## Co2P (Fm-3m), on the lattice of Ir2P
PBE results
net magnetic moment μ: 0.00 Bohr magnetons per atom

## sodalite-type Li4Al3Si3O12Cl
r2SCAN results
net magnetic moment μ: 0.00 Bohr magnetons per atom

## Ba3Ir4Sn4 (I-43m)
PBE results
net magnetic moment μ: 0.00 Bohr magnetons per atom

## Cs4Cu3(SeO3)4 (P-1)
r2SCAN+rVV10 results
remark: the magnetic order is undecided
net magnetic moment μ: 0.04 Bohr magnetons per atom

## AgP2O6 (P21/c)
r2SCAN results
net magnetic moment μ: 0.11 Bohr magnetons per atom

## ordered Cs1.5Rb0.5TeO3 (P321)
r2SCAN+rVV10 results
net magnetic moment μ: 0.00 Bohr magnetons per atom

## LuNb2AlC2 (P63/mmc)
r2SCAN results
net magnetic moment μ: 0.00 Bohr magnetons per atom

## sodium hexafluorogallate (R-3)
r2SCAN+rVV10 results
net magnetic moment μ: 0.00 Bohr magnetons per atom

## LiYRh4 (R-3m)
r2SCAN results
remark: the magnetic order is undecided
net magnetic moment μ: 0.02 Bohr magnetons per atom

## mercury indium selenide (I-4)
r2SCAN+rVV10 results
net magnetic moment μ: 0.00 Bohr magnetons per atom

## copper(II) metaarsenite (P42/mbc)
r2SCAN results
net magnetic moment μ: 0.14 Bohr magnetons per atom
measured: saturation moment per atom 0.15 μB (tetragonal trippkeite (schafarzikite type), 1.85 K, SQUID magnetization)

## TlSb2 (Imma)
r2SCAN results
net magnetic moment μ: 0.00 Bohr magnetons per atom

## Nb5O12 (I-4)
r2SCAN results
net magnetic moment μ: 0.06 Bohr magnetons per atom

## LiVCl3 (P6322)
HSE06 results
net magnetic moment μ: 0.00 Bohr magnetons per atom

## (CNCl)3(CO2) (Pmm2)
r2SCAN+D4 results
net magnetic moment μ: 0.00 Bohr magnetons per atom

## CoCuAl2 (P4/mmm)
r2SCAN results
net magnetic moment μ: 0.14 Bohr magnetons per atom

## CoBeSi (P4/nmm)
r2SCAN results
net magnetic moment μ: 0.00 Bohr magnetons per atom

## LiSb5S8 (P-1)
r2SCAN+rVV10 results
net magnetic moment μ: 0.00 Bohr magnetons per atom

## rock-salt yttrium arsenide (Fm-3m)
r2SCAN+rVV10 results
net magnetic moment μ: 0.00 Bohr magnetons per atom

## CrTcCl6 (R3)
r2SCAN+U results
net magnetic moment μ: 0.00 Bohr magnetons per atom

## CdMnSe2 (Pm)
AM05 results
net magnetic moment μ: 0.00 Bohr magnetons per atom

## KLiPtSe3 (C2/m)
vdW-DF-cx results
net magnetic moment μ: 0.00 Bohr magnetons per atom

## LaBiTiO6 (P312)
PBE results
net magnetic moment μ: 0.00 Bohr magnetons per atom

## MoCr (Pm-3m)
PBE results
net magnetic moment μ: 0.00 Bohr magnetons per atom